First-principles data

Compound & Space group & System & Method & Remark & Result & expt. \\
\hline
strontium palladium germanide (Sr$_2$Pd$_5$Ge$_3$) & #72 & - & r2SCAN meta-GGA & - & nearest-neighbour bond length d(Pd–Ge) 2.45 Å; nearest-neighbour bond length d(Sr–Pd) 3.21 Å & - \\
AlGeTe & #166 & mobile electrons & r2SCAN with spin–orbit coupling & The undoped crystal's own electrons and holes change the coefficient by 10 μV/K or more up to 10¹⁸ per cm³ at 900 K, and the second set's often at heavier doping and lower temperature too. Those values hang on the gap, and on giving electrons and holes the same relaxation time. r2SCAN usually makes a gap too narrow. HSE06 gives these bands a gap of 1.19 eV & (S²σ/τ)_max at T = 600 K 33 ×10¹⁰ W/(m K² s); (S²σ/τ)_max at T = 900 K 67 ×10¹⁰ W/(m K² s) & - \\
dolomite CaMg(CO3)2 & R-3 & - & SCAN, Reuss's bound, as under hydrostatic pressure & - & B$_0$ 98 GPa & bulk modulus 94.9 GPa (dolomite, ordered, single crystal, ultrasonic) \\
Zr3TaN4 & Pmm2 & - & DFT (PBEsol) & - & lowest q = 0 optical phonon frequency ν$_{opt}$ (minus sign if imaginary) 144.6 cm^-1; electron-phonon coupling constant λ 0.401; electron mean free path (EMFP) at room temperature 7.535 nm & - \\
calcium lead hydride (Ca$_3$PbH$_2$) & #63 & mobile electrons & r2SCAN with spin–orbit coupling & The undoped crystal's own electrons and holes change the coefficient by 10 μV/K or more up to 10¹⁸ per cm³ at 300 K, up to 10¹⁹ at 600 K and up to 10¹⁹ at 900 K, and the second set's often at heavier doping and lower temperature too. Those values hang on the gap, and on giving electrons and holes the same relaxation time. r2SCAN usually makes a gap too narrow. HSE06 gives these bands a gap of 0.26 eV & Seebeck coefficient at 900 K and a carrier concentration of 1e+18 cm⁻³ -106 uV/K; Seebeck coefficient at 900 K and a carrier concentration of 1e+19 cm⁻³ -129 uV/K; Seebeck coefficient at 900 K and a carrier concentration of 1e+20 cm⁻³ -134 uV/K & - \\
KOsCl$_2$F$_6$ & #59 & - & r2SCAN+rVV10 & - & Curie–Weiss temperature -3.0 K & - \\
HfNI & #166 & at 300 K & r2SCAN+rVV10 & - & median mean free path of heat carriers 51 nm; median speed of heat-carrying phonons 2.3 km/s; median τ of heat-carrying phonons 21 ps & - \\
Ba-Pt-In compound Ba$_2$Pt$_2$In & #15 & - & r2SCAN meta-GGA & - & barium electric field gradient (V$_{zz}$) -12.2 ×10²¹ V/m²; asymmetry parameter η of the Ba EFG tensor 0.98; Ba quadrupolar coupling constant C$_Q$ (absolute value) 69.6 MHz; highest pure quadrupole resonance frequency of barium 40.0 MHz; indium electric field gradient (V$_{zz}$) -4.13 ×10²¹ V/m²; asymmetry parameter η of the In EFG tensor 0.24 & - \\
Mn-Fe-Ni compound Mn$_2$Fe$_2$Ni & #107 & +1% uniaxial strain along [001] & r2SCAN meta-GGA & - & computed E$_g$ 0.00 eV & - \\
Ti4Fe & I4/m & - & HSE06 hybrid DFT & - & density of states N(E) averaged over approximately E$_F$ ± 0.2 eV 0.859 states/eV per atom & - \\
CuPdAsSe$_2$ & #14 & - & r2SCAN meta-GGA & - & atomic volume 22.0 Å3/atom & - \\
Ta-W compound Ta$_3$W & #166 & - & DFT (PBEsol) & - & computed E$_g$ 0.00 eV & - \\
SmSbTe & #129 & (001) facet, outermost layer Te, subsurface Sm & r2SCAN+rVV10 & - & surface energy γ 0.50 J/m² & - \\
C12H16MgO8 & P21/c & - & r2SCAN+rVV10 & - & mean on-site interatomic force constant (IFC) for Mg 183 N/m; mean on-site interatomic force constant (IFC) for H 232 N/m; mean on-site interatomic force constant (IFC) for C 816 N/m; mean on-site interatomic force constant (IFC) for O 466 N/m & - \\
Sc6N2S & C2/m & - & r2SCAN meta-GGA & - & second-order elastic constant C$_{46}$ 27.8 GPa & - \\
calcium copper scandium telluride (CaCuScTe$_3$) & #11 & - & r2SCAN+rVV10 & - & atomic volume 26.9 Å3/atom & - \\
hafnium zirconium nitride (Hf$_2$ZrN$_4$) & #63 & - & r2SCAN with spin–orbit coupling & The undoped crystal's own electrons and holes change the coefficient by 10 μV/K or more up to 10¹⁸ per cm³ at 300 K, up to 10¹⁹ at 600 K and up to 10²⁰ at 900 K, and the second set's often at heavier doping and lower temperature too. Those values, of which some even have their sign reversed, hang on the gap, and on giving electrons and holes the same relaxation time. r2SCAN usually makes a gap too narrow. HSE06 gives these bands a gap of 0.72 eV & intrinsic Seebeck coefficient at room temperature -173 uV/K; intrinsic Seebeck coefficient at 600 K -83 uV/K; intrinsic Seebeck coefficient at 900 K -55 uV/K & - \\
perovskite SmScO$_3$ & - & (100) facet, 8.6 Å film & DFT (PBEsol) & - & maximum site-projected spin moment 4.976 μ_B & - \\
W$_2$VSi$_2$Ge & #65 & - & PBEsol+DMFT & - & largest long-lived d-shell local moment in the paramagnetic state 0.245 μ_B; largest instantaneous d-shell magnetic moment 1.857 μ_B; m*/m$_{band}$ 1.109 & - \\
CsNa3(NO3)4 & R32 & - & r2SCAN shifted to the HSE06 gap & - & zero-frequency electronic refractive index 1.54; electronic contribution to the dielectric constant 2.38; n at 589 nm 1.56; Δn (long-wavelength limit) 0.223; birefringence (λ = 589 nm) 0.239; constringence 41 & - \\
ZrCl & R-3m & - & r2SCAN+rVV10 & - & per-atom electron population of the occupied Zr(4d) states 2.8; Zr 4d-band center vs. E$_F$ (occupied states) -2.39 eV; per-atom electron population of the occupied Cl(3p) states 5.3; Cl 3p-band center vs. E$_F$ (occupied states) -6.30 eV & - \\
Co-Cu compound Co$_3$Cu$_5$ & #129 & - & r2SCAN meta-GGA & - & density 9.15 g/cm^3; signed distance to the hull of all other phases (positive above) 24 meV per atom; cohesive energy 4.18 eV atom⁻¹; DOS at the Fermi level 0.45 per eV per atom & - \\
AcInO2Se & P21/m & - & r2SCAN meta-GGA & - & electron effective mass 0.34 m_0 & - \\
CsYHgSe3 & Cmcm & at 300 K & r2SCAN+rVV10 & - & median mean free path of heat carriers 9.1 nm; median speed of heat-carrying phonons 1.5 km/s; median τ of heat-carrying phonons 8.2 ps & - \\
HgZnTe2 & Pmn21 & electrons & r2SCAN with spin–orbit coupling & The undoped crystal's own electrons and holes change the coefficient by 10 μV/K or more up to 10¹⁸ per cm³ at 900 K, and the second set's often at heavier doping and lower temperature too. Those values hang on the gap, and on giving electrons and holes the same relaxation time. r2SCAN usually makes a gap too narrow. HSE06 gives these bands a gap of 0.69 eV & Seebeck coefficient at 900 K and a carrier concentration of 1e+18 cm⁻³ -171 uV/K; Seebeck coefficient at 900 K and a carrier concentration of 1e+19 cm⁻³ -124 uV/K & - \\
Cu$_2$GeSeS$_2$ & #44 & - & r2SCAN meta-GGA & - & density of states at the Fermi energy 0.015 per eV per atom & - \\
4H-SiC & #186 & antisite C on the Si sublattice next to vanadium incorporated on the Si sublattice & HSE06 hybrid DFT & - & net magnetic moment of the defect with charge +1 0 μ_B; net magnetic moment of the defect with charge 0 1 μ_B; net magnetic moment of the defect with charge -1 2 μ_B & - \\
Ta-Nb-Pd compound Ta$_5$Nb$_4$Pd & #123 & - & r2SCAN meta-GGA & - & mean atoms-in-molecules (AIM) basin volume for Ta 18.0 Å^3; mean atoms-in-molecules (AIM) basin volume for Nb 16.9 Å^3; mean atoms-in-molecules (AIM) basin volume for Pd 19.4 Å^3 & - \\
scandium tungsten oxide (ScWO$_4$) & #65 & - & r2SCAN+U & - & B$_0$ 218 GPa & - \\
In3SbSe2 & I4/mmm & - & HSE06 hybrid DFT & - & computed band gap including spin-orbit coupling 0.00 eV & - \\
TiW3S5Te3 & P3m1 & - & DFT-LDA & - & density of states N(E) averaged over approximately E$_F$ ± 0.4 eV 0.276 states/eV per atom & - \\
cubic CaTiO$_3$ & #221 & - & HSE06 hybrid DFT & - & density 3.970 g/cm^3; average nearest-neighbor distance ⟨d$_{NN}$⟩ 2.082 Å; unit-cell edge length a 3.845 Å; mean nearest-neighbour (NN) distance of calcium for a coordination number of 12 2.719 Å & a = 3.81 Å (E2_1 (perovskite type), listed as cubic, diffraction); CaTiO3 (Pnma): density 4.1 g/cm³ (293 K) \\